DFT results

- tetragonal MnPdAl2 (P4/mmm): PET-OMat-S (machine-learned potential) GH 57.67 GPa, aggregate Young's modulus Y (VRH) 152.5 GPa, stiffness matrix element C11 237.2 GPa, stiffness matrix element C12 70.48 GPa, stiffness matrix element C13 130.3 GPa, stiffness matrix element C33 156.9 GPa
- monoclinic SiH3I (P2_1/c): r²SCAN+rVV10 principal EFG component Vzz at the Si site 8.25 ×10²¹ V/m², (Vxx − Vyy)/Vzz at the Si site 0.02, principal EFG component Vzz at the I site 64.9 ×10²¹ V/m², (Vxx − Vyy)/Vzz at the I site 0.10, modulus of the iodine nuclear quadrupole coupling e²Qq/h 1080 MHz, position of the highest-frequency peak in the iodine NQR spectrum 323 MHz
- trigonal Y3CuZn2 (P-3m1): SOGGA near-Fermi-level density of states (DOS, window half-width ≈ 0.2 eV) 1.029 states/eV per atom
- monoclinic C14H14BrNO5 (P2_1), point defect F_{O}, crystallographic site 2a located at 0.46, 0.91, 0.18: r²SCAN+rVV10 with HSE06 band edges E_ZPL (electron capture, initial charge +1) 2.47 eV, reorganization energy for electron capture by the q = +1 defect 0.66 eV, mean phonon energy ħω for electron capture at q = +1 133 meV, classical nonradiative multiphonon (NMP) barrier for electron capture in charge state +1 1.24 eV, peak photon energy emitted if electron capture by the +1 charge state is radiative 1.81 eV, emission linewidth at 300 K for electron capture by the +1 charge state 0.70 eV
- monoclinic CsAcPtO3 (C2/m): r²SCAN shifted to the HSE06 gap theoretical E_onset − Eg 1.24 eV, direct-transition absorption onset at α = 10 × 10⁴ cm⁻¹ 3.49 eV, optical absorption coefficient for vertical transitions at a wavelength of 589 nm 0.00 per μm, ideal PCE at 0.5 μm absorber thickness (direct transitions only) 3.1 %
- orthorhombic ZnMn11O16 (C222): r²SCAN+U elastic constant C11 207 GPa, elastic constant C12 105 GPa, elastic constant C13 154 GPa, elastic constant C22 173 GPa, elastic constant C23 111 GPa, elastic constant C33 215 GPa
- BaPd2Au3 (P6/mmm): r²SCAN imaginary dielectric function ε2 (interband only) at 0.5 eV 6.4, imaginary dielectric function ε2 (interband only) at 0.75 eV 7.4, imaginary dielectric function ε2 (interband only) at 1 eV 20, imaginary dielectric function ε2 (interband only) at 1.25 eV 19, imaginary dielectric function ε2 (interband only) at 1.5 eV 23, imaginary dielectric function ε2 (interband only) at 2 eV 13
- triclinic ZnNi3B4O10 (P1): HSE06, on the structure from r²SCAN+U high-frequency relative permittivity 3.26
- Sr2AgSb (Fm-3m): r²SCAN+rVV10 enthalpy of formation -0.80 eV/atom
- monoclinic HfTiS6 (Pm), at a temperature of 600 K: r²SCAN+rVV10 median MFP of heat-carrying phonons 23 nm, median vg of heat-carrying phonons 2.7 km/s, median lifetime of heat-carrying phonons 8.3 ps
- orthorhombic Mg2SnBi (Cmcm): r²SCAN+rVV10 average volume per atom 27.0 A^3/atom
- SrMg2In3 (P63/mmc): r²SCAN imaginary dielectric function ε2 (interband only) at 3 eV 6.7, imaginary dielectric function ε2 (interband only) at 5 eV 2.5
- monoclinic Ni2AuAgSn4 (C2/m), (010) surface plane, 6.1-Å-thick slab: BEEF-vdW near-Fermi-level density of states (DOS, window half-width ≈ 0.2 eV) 0.554 states/eV per atom
- LiEu2Si3 (C2/m): r²SCAN elastic constant C11 118 GPa, elastic constant C12 23.2 GPa, elastic constant C13 24.3 GPa, elastic constant C22 102 GPa, elastic constant C23 36.2 GPa, elastic constant C33 108 GPa
- rhombohedral aluminium carbide, sheared by +1.2% between the [1-100] and [11-20] axes: HSE theoretical minimum direct band gap 2.899 eV, hole effective mass mh* harmonically averaged over directions 0.736 m₀, strain energy per atom 0.576 meV atom⁻¹, σ_shear 1.374 GPa
- cubic BaSrYSbO6 (F-43m): r²SCAN shifted to the HSE06 gap static index of refraction (electronic only) 1.90, high-frequency relative permittivity 3.60, refractive index n (λ = 589 nm) 1.93, Abbe number 47, direct-transition absorption onset at α = 1 × 10⁴ cm⁻¹ 6.29 eV, theoretical E_onset − Eg 0.67 eV
- TaWCo6 (Pmm2), +2% biaxial strain in the (001) plane, other dimensions held: r²SCAN near-Fermi-level density of states (DOS, window half-width ≈ 0.2 eV) 0.877 states/eV per atom, spin polarisation near the Fermi level -36.83 %, maximum site-projected spin moment 1.249 μ_B
- tetragonal La2Co3RuGe4 (P-4m2): WC magnetic moment 0.11 Bohr magnetons per atom
- rhombohedral Ba4IrO6 (R-3c): r²SCAN+rVV10 average volume per atom 17.1 A^3/atom
- monoclinic Rb2NaAlO3 (C2/m): r²SCAN with spin–orbit coupling SOC-induced valence-band spin splitting 0.00 meV, coefficient α of the SOC-induced valence-band spin splitting 0.00 eV Å, conduction-band spin splitting Δc 0.00 meV, CB spin-splitting coefficient α 0.00 eV Å
- hexagonal FeNiSb (P-62m): MS-PBEl (remark: not the ground state) magnetic moment 0.76 Bohr magnetons per atom [lab value: FeNiSb (C1_b half-Heusler, F-43m): saturation moment per atom 0.787 μB]
- C49 HfSi2 (Cmcm): rev-vdW-DF2 average volume per atom 16.3 A^3/atom [lab value: volume 16.23 Å³/atom (diffraction)]
- rhombohedral AgNiSe2 (R-3m): HSE theoretical band-gap energy 0.00 eV
- tetragonal Ag2ZnSiSe4 (I-4): r²SCAN BTE-calculated LTC along the a axis at 300 K using r2SCAN 0.60 W/m-K, BTE-calculated b-direction phonon thermal conductivity κph at 300 K in r2SCAN 0.60 W/m-K, lattice thermal conductivity along the c axis at 300 K (BTE, r2SCAN) 0.45 W/m-K, phonon mean free path at which the normalized cumulative κL reaches 0.5 (BTE with r2SCAN, T = 300 K) 4.5 nm, lattice contribution to the thermal conductivity at 300 K (directional average, single isotope per element, r2SCAN + BTE) 0.56 W/m-K, proportion of heat-carrying phonon scattering due to four-phonon interactions in an r2SCAN BTE calculation at 300 K 32.8 %
- K3O(NO2) (I4cm), (100) surface, ending in K over O: r²SCAN outward displacement of the outermost K atoms relative to the slab centre -0.20 Å
- Rb3CaMg2F9 (P-3m1): HSE theoretical minimum direct band gap 9.43 eV, theoretical energy gap including spin-orbit interaction 9.34 eV
- tetragonal tin(IV) sulfide (I-42d): HSE average volume per atom 29.7 A^3/atom
- RhSi/CdSe (000-1) stack: r²SCAN interface energy per unit area 1.39 J m⁻²
- tetragonal SrAuIn3 (I4mm): PBEsol with spin–orbit coupling RMS Fermi speed 0.86 ×10⁶ m/s, ħω_ln 7.9 meV, Allen–Dynes root-mean-square phonon frequency ω2 10 meV, λ⟨(ħω)²⟩ 46 meV², phonon energy ħω where cumulative λ(ω) reaches λ/2 8.3 meV, highest phonon energy ħω_max 22 meV
- tetragonal BaZnAsF (P4/nmm), point defect F_{As}: HSE (remark: further charges may be stable) (2+/0) defect level above the top of the valence band 0.53 eV, (2+/0) defect level below the bottom of the conduction band 0.47 eV
- trigonal Zr10Ge7 (P-31m): r²SCAN ρλ figure of merit along the worst transport axis 45.4 ×10⁻¹⁶ Ω m²
- monoclinic Sr3Cu3(PO4)4 (P2_1/c), P 2p3/2: HSE EB measured from E_VBM 130.21 eV